Calculated properties

## Sc2Ag3Sn3 (Pmmm)
DFT (r2SCAN) results
distance between nearest silver atoms: 2.93 Å
minimum scandium–tin bond distance d_min: 3.00 Å
minimum silver–tin bond distance d_min: 3.01 Å

## BaNb2O6 (R3m)
hybrid DFT (HSE06) results
calculated E_gap: 3.46 eV
experimental value: BaNb2O6 (C2221): band gap 3.77 eV (powder, diffuse reflectance)

## CsLaSe₂ (P3̄m1, trigonal)
DFT (PBEsol) results
total (electronic + ionic) dielectric constant: 13.3

## Ag₂Cr₂SnS₆ (C2/m, monoclinic)
DFT (r2SCAN) results
specific heat cv at 298 K: 0.390 J/g·K

## Ti₃O₄ (P4₂/mnm, tetragonal)
r2SCAN+U results
calculated E_gap: 0.69 eV

## CuCoF₄ (I4/mcm, tetragonal)
r2SCAN+U results
electron mass m* in the basal (ab) plane: 11 m₀
me*[001]: 2.6 m₀

## V(110) on VSi-ended V3Si(001) (A15 structure)
r2SCAN+rVV10 results
W_sep: 5.04 J m-2
interfacial work of adhesion (bounded above by 2γ of the metal): 5.04 J m-2
contact angle θ: 44 deg
equilibrium interface separation deq: 2.03 Å

## Pb3Sn3S4Se2 (P3m1), -1% uniaxial strain along [11-20]
DFT (r2SCAN) results
remark: doubtful: the cells may differ in a second way, such as a distortion that only some of them made, so their differences needn't come from the stated change
energy difference ΔE with respect to the unstrained lattice: -0.891 meV per atom